Computed values

[r2SCAN+rVV10] bismuth lead aluminum oxide glass (Pb/(Bi+Pb+Al) = 0.28, Al/(Bi+Pb+Al) = 0.19) (remark: a learned potential made the glass): clamped-ion relative permittivity = 4.83, static dielectric constant κ = 22.7
[r2SCAN meta-GGA] CuSe4TiZr (Imma, no. 74): atomic volume = 22.2 Å3/atom
[r2SCAN meta-GGA] PtZnBi (F-43m): modulus of rigidity (G) = 22.9 GPa, modulus of elasticity in tension = 64.2 GPa, negative ratio of transverse to axial strain = 0.40, density = 12.1 g cm⁻³, incompressibility K = 105 GPa, elastic anisotropy (universal index) = 0.00
[PET-MAD-S 1.6+D3(BJ) (machine-learned potential)] Br3ClCsCu2Tl (P1, no. 1), -2.4% biaxial strain in the (001) plane: atomic volume = 31.6 Å3/atom
[rSCAN] Al5Nb3 (P4/mmm, no. 123), Ge(Al) center (next to 6 Al and 6 Nb), 1 in 20: N(E) within ~0.4 eV of EF = 0.419 states/eV per atom
[r2SCAN+SOC] AgGeInSe4 (I-4, no. 82): intrinsic σ/τ at 900 K = 0.0027 ×10¹⁸ per Ω m s
[HSE06 hybrid DFT] half-Heusler ScNiSb (F-43m): theoretical band gap Eg = 0.39 eV [observed: band gap 0.38 eV (Arrhenius fit of resistivity)]
[r2SCAN+rVV10] P63/mcm Hf5Al3N (10-10) deposited on Fd-3m CoCr2O4 (110): shortest interatomic distance across the interface = 2.15 Å, interface dipole Δ = 0.52 eV